Simulation summary

With PW91, we obtain for rocksalt SrTe (-2% [001] uniaxial strain) a theoretical band gap of 1.7 eV. In experiments on unstrained SrTe (Fm-3m), the smallest direct gap is 3.6 eV (optical spectroscopy). Calculations on gamma′-TiCo<sub>3</sub> (double counting: fixed, kelvin: 600) with PBEsol+DMFT at 600 K with a fixed double counting, paramagnetic yield a paramagnet's gap by DMFT of 0.0 eV, a mass enhancement by DMFT of 1.6, an electronic heat capacity coefficient γ by DMFT, per formula unit of 23.1 mJ/(mol K²), a paramagnet's largest lasting local moment along one axis by DMFT of 0.3 μB and a largest instantaneous local moment along one axis by DMFT of 1.48 μB. Calculations on MgCdTe<sub>2</sub> (P3m1) with PET-OMAD-S (machine-learned potential) (remark: without LO-TO splitting) yield a top optical phonon of 262 cm-1. Calculations on InAlN<sub>2</sub> (R3m) (ε<sub>biax</sub> = +0.8% in the (0001) plane) with DFT-PBEsol yield a theoretical band gap of 0.8 eV. When Al0.5In0.5N (alloy, wurtzite, P63mc) is measured, the optical gap is 2.56 eV (film, sputtered on sapphire, degenerate n-type 10^20-10^21 cm-3, Burstein-Moss shifted). With HSE06@PBE, we obtain for beta-cristobalite SiO<sub>2</sub> (I-42d) (ε<sub>biax</sub> = -1% in the (001) plane) a theoretical smallest direct gap of 7.684 eV. When unstrained SiO2 (P42/mnm) is measured, the optical gap is 8.75 eV (single crystal, 290 K, optical absorption threshold). Calculations on Pb<sub>2</sub>TeSe (P4/mmm) with DFT-PBEsol yield a density of 8.318 g/cm³, a mean distance to the nearest neighbour of 3.140 Å, a mean distance from Se to its 6 nearest neighbours of 3.141 Å and a mean distance from Te to its 6 nearest neighbours of 3.141 Å. With r2SCAN, of the electrons alone, we obtain for KN<sub>3</sub> (R-3m) a refractive index of 1.463 and a birefringence of 0.358. Experiment gives KN3 (I4/mcm) a size of the birefringence of 0.14 (at 589 nm, approximate value). With r2SCAN+U, we obtain for YFe(BO<sub>3</sub>)<sub>2</sub> (R32) a volume of 10 Å³/atom. With DFT-r2SCAN, we obtain for ScW2Re3B4 (Pmmm) a bulk modulus of 321 GPa. Calculations on LiVO2F (Cc) with r2SCAN+U+rVV10 yield an energy of formation of -2.7 eV/atom. With r2SCAN+rVV10, we obtain for a (001)-oriented surface of InAsO<sub>4</sub> (I4<sub>1</sub>/a) a surface energy of 0.9 J/m2. With r2SCAN+rVV10, we obtain for AsTeI (P-3m1) an energy of formation of -0.1 eV/atom. Calculations on SrMg3Ga (P4/nmm) with PBEsol, harmonic yield a lowest optical phonon at Γ (negative if imaginary) by PBEsol of 67 cm⁻¹, a highest phonon at Γ without the LO shift by PBEsol of 257 cm⁻¹, a lowest phonon among the waves that double the cell (negative if imaginary) by PBEsol of 36 cm⁻¹, a most imaginary phonon (negative, or 0 if there is none) by PBEsol of 0 cm⁻¹, a top of the phonon spectrum by PBEsol of 271 cm⁻¹ and a mean phonon frequency by PBEsol of 151 cm⁻¹. With DD-r2SCANH with spin-orbit coupling, we obtain for normal spinel Mg<sub>2</sub>SnO<sub>4</sub> a theoretical band gap of 5.2 eV. With r2SCAN+rVV10, we obtain for PN<sub>2</sub>H (P2<sub>1</sub>2<sub>1</sub>2<sub>1</sub>) a net moment of 0.0 μB/atom. Calculations on K<sub>2</sub>V<sub>2</sub>As<sub>2</sub>O (I4/mmm) with DFT-r2SCAN (remark: the magnetic order is undecided) yield a net moment of 0.6 μB/atom.